Simulation summary

[DFT (r2SCAN)] triclinic CuY3O6 [P-1]: shear modulus (Hill average) = 68.35 GPa, Young's modulus (Hill average) = 178.2 GPa, Poisson's ratio (Hill average) = 0.304, longitudinal speed of sound in a polycrystal = 6.638 km/s, transverse speed of sound in a polycrystal = 3.525 km/s
[SevenNet-l3i5 (machine-learned potential)] Y2InO [R-3m]: shear modulus (Hill average) = 25.53 GPa, Young's modulus (Hill average) = 70.57 GPa, elastic constant C11 = 115.4 GPa, elastic constant C12 = 74.07 GPa, elastic constant C13 = 88.93 GPa, elastic constant C33 = 206.5 GPa
[MACE-MPA-0 (machine-learned potential)] V2Nb2CN3 [Amm2]: shear modulus (Hill average) = 119.8 GPa, Young's modulus (Hill average) = 320.3 GPa, Poisson's ratio (Hill average) = 0.336, longitudinal speed of sound in a polycrystal = 8.301 km/s, transverse speed of sound in a polycrystal = 4.125 km/s, elastic Debye temperature = 638.2 K
[MACE-MPA-0 (machine-learned potential)] monoclinic Sn7Fe7F34 [C2/m] (remark: not the ground state): shear modulus (Hill average) = 15.98 GPa, Young's modulus (Hill average) = 43.12 GPa, Poisson's ratio (Hill average) = 0.349, longitudinal speed of sound in a polycrystal = 4.038 km/s, transverse speed of sound in a polycrystal = 1.944 km/s, elastic Debye temperature = 262.2 K
[DFT (PBEsol)] HP3-SiS2: shear modulus (Hill average) = 19.40 GPa, Young's modulus (Hill average) = 46.98 GPa, elastic constant C11 = 54.57 GPa, elastic constant C12 = -3.38 GPa, elastic constant C13 = 26.59 GPa, elastic constant C33 = 48.29 GPa
[DFT (r2SCAN)] tetragonal Al2In2AsP3 [P-4m2]: shear modulus (Hill average) = 40.91 GPa, Young's modulus (Hill average) = 104.0 GPa, elastic constant C11 = 139.5 GPa, elastic constant C12 = 30.92 GPa, elastic constant C13 = 57.48 GPa
[MACE-MPA-0 (machine-learned potential)] orthorhombic Al2CoPd6 [Fmmm] (remark: not the ground state): shear modulus (Hill average) = 51.34 GPa, Young's modulus (Hill average) = 138.5 GPa, Poisson's ratio (Hill average) = 0.349, longitudinal speed of sound in a polycrystal = 4.827 km/s, transverse speed of sound in a polycrystal = 2.325 km/s, elastic Debye temperature = 318.4 K
[MACE-MPA-0 (machine-learned potential)] monoclinic Al2Pt3Cu3Ni2 [Pm]: shear modulus (Hill average) = 61.03 GPa, Young's modulus (Hill average) = 162.8 GPa, Poisson's ratio (Hill average) = 0.333, longitudinal speed of sound in a polycrystal = 4.578 km/s, transverse speed of sound in a polycrystal = 2.289 km/s, elastic Debye temperature = 321.0 K
[Stillinger-Weber (force field)] Hg3ZnSTe3 [R3m]: shear modulus (Hill average) = 16.51 GPa, Young's modulus (Hill average) = 44.58 GPa, elastic constant C11 = 74.06 GPa, elastic constant C12 = 38.39 GPa, elastic constant C13 = 36.55 GPa, elastic constant C33 = 75.44 GPa
[MACE-MPA-0 (machine-learned potential)] orthorhombic CdCa2O3 [Immm], in the Ca2MgO3 lattice: shear modulus (Hill average) = 78.63 GPa, Young's modulus (Hill average) = 203.1 GPa, Poisson's ratio (Hill average) = 0.291, longitudinal speed of sound in a polycrystal = 7.141 km/s, transverse speed of sound in a polycrystal = 3.874 km/s, elastic Debye temperature = 551.5 K
[MACE-MPA-0 (machine-learned potential)] tetragonal RhPtW6 [P4/mmm]: shear modulus (Hill average) = 70.87 GPa, Young's modulus (Hill average) = 196.2 GPa, elastic constant C11 = 344.5 GPa, elastic constant C12 = 253.7 GPa, elastic constant C13 = 250.5 GPa, elastic constant C33 = 347.7 GPa
[DFT (r2SCAN)] trigonal AlIn5P4Sb2 [P3m1]: shear modulus (Hill average) = 28.94 GPa, Young's modulus (Hill average) = 74.66 GPa, elastic constant C11 = 101.1 GPa, elastic constant C12 = 39.88 GPa, elastic constant C13 = 33.22 GPa, elastic constant C33 = 118.7 GPa
[DFT (PBEsol)] CdHg5SSe5 [P3m1]: shear modulus (Hill average) = 14.00 GPa, Young's modulus (Hill average) = 38.58 GPa, elastic constant C11 = 71.93 GPa, elastic constant C12 = 46.03 GPa, elastic constant C13 = 38.23 GPa, elastic constant C33 = 83.11 GPa
[PET-OMat-S (machine-learned potential)] Ti2NbZn [Fm-3m]: shear modulus (Hill average) = 34.21 GPa, Young's modulus (Hill average) = 93.80 GPa, elastic constant C11 = 142.5 GPa, elastic constant C12 = 110.2 GPa, elastic constant C44 = 56.16 GPa, Poisson's ratio (Hill average) = 0.371
[DFT (r2SCAN)] CaRuO3 [R-3c] (remark: doubtful): shear modulus (Hill average) = 40.82 GPa, Young's modulus (Hill average) = 114.5 GPa, elastic constant C11 = 336.8 GPa, elastic constant C12 = 173.2 GPa, elastic constant C13 = 136.9 GPa, elastic constant C33 = 235.9 GPa
[PET-MAD-S 1.6 (machine-learned potential)] orthorhombic NbAl2B4 [Immm]: shear modulus (Hill average) = 151.9 GPa, Young's modulus (Hill average) = 364.4 GPa, Poisson's ratio (Hill average) = 0.199, longitudinal speed of sound in a polycrystal = 9.144 km/s, transverse speed of sound in a polycrystal = 5.603 km/s, elastic Debye temperature = 875.1 K
[PET-OMat-S (machine-learned potential)] orthorhombic Sn4PdCa [Cmcm]: shear modulus (Hill average) = 6.09 GPa, Young's modulus (Hill average) = 17.60 GPa, Poisson's ratio (Hill average) = 0.445, longitudinal speed of sound in a polycrystal = 3.022 km/s, transverse speed of sound in a polycrystal = 0.953 km/s, elastic Debye temperature = 109.6 K
[PET-OMat-S (machine-learned potential)] Pt5Rh [P4/mmm]: shear modulus (Hill average) = 62.89 GPa, Young's modulus (Hill average) = 173.4 GPa, elastic constant C11 = 334.9 GPa, elastic constant C12 = 170.9 GPa, elastic constant C13 = 211.1 GPa, elastic constant C33 = 292.4 GPa
[DFT (PBEsol)] scheelite WCaO4: shear modulus (Hill average) = 28.73 GPa, Young's modulus (Hill average) = 77.13 GPa, elastic constant C11 = 142.8 GPa, elastic constant C12 = 70.64 GPa, elastic constant C13 = 45.94 GPa [measured: shear modulus = 37.18 GPa (tetragonal, 295 K, Hill average of single-crystal elastic constants), Young's modulus = 96 GPa, C11 = 150.6 GPa (4.2 K, ultrasound velocities), C12 = 55.4 GPa (single crystal, 293 K), C13 = 50.4 GPa (single crystal, 293 K)]
[PET-OMAD-S+D3(BJ) (machine-learned potential)] Al4P3As [R3m]: shear modulus (Hill average) = 40.28 GPa, Young's modulus (Hill average) = 104.1 GPa, elastic constant C11 = 146.3 GPa, elastic constant C12 = 57.33 GPa, elastic constant C13 = 46.97 GPa, elastic constant C33 = 155.3 GPa
[SevenNet-0 (machine-learned potential)] monoclinic SnBaAs [P2_1/m]: shear modulus (Hill average) = 8.64 GPa, Young's modulus (Hill average) = 23.88 GPa, Poisson's ratio (Hill average) = 0.381, longitudinal speed of sound in a polycrystal = 2.825 km/s, transverse speed of sound in a polycrystal = 1.237 km/s, elastic Debye temperature = 130.4 K
[MACE-MPA-0 (machine-learned potential)] RhPt4Ag3 [P3m1]: shear modulus (Hill average) = 39.30 GPa, Young's modulus (Hill average) = 108.7 GPa, elastic constant C11 = 233.6 GPa, elastic constant C12 = 145.1 GPa, elastic constant C13 = 99.92 GPa, elastic constant C33 = 234.0 GPa
[PET-OMAD-S (machine-learned potential)] tetragonal ZnPdLa4 [P4/mcc]: shear modulus (Hill average) = 10.29 GPa, Young's modulus (Hill average) = 28.43 GPa, elastic constant C11 = 62.18 GPa, elastic constant C12 = 41.70 GPa, elastic constant C13 = 31.98 GPa, elastic constant C33 = 41.78 GPa
[PET-MAD-S 1.6 (machine-learned potential)] W2MoSiC4 [P3m1], P3m1 order with 30% unlike pairs: shear modulus (Hill average) = 44.12 GPa, Young's modulus (Hill average) = 124.7 GPa, elastic constant C11 = 317.3 GPa, elastic constant C12 = 163.6 GPa, elastic constant C13 = 184.1 GPa, elastic constant C33 = 520.7 GPa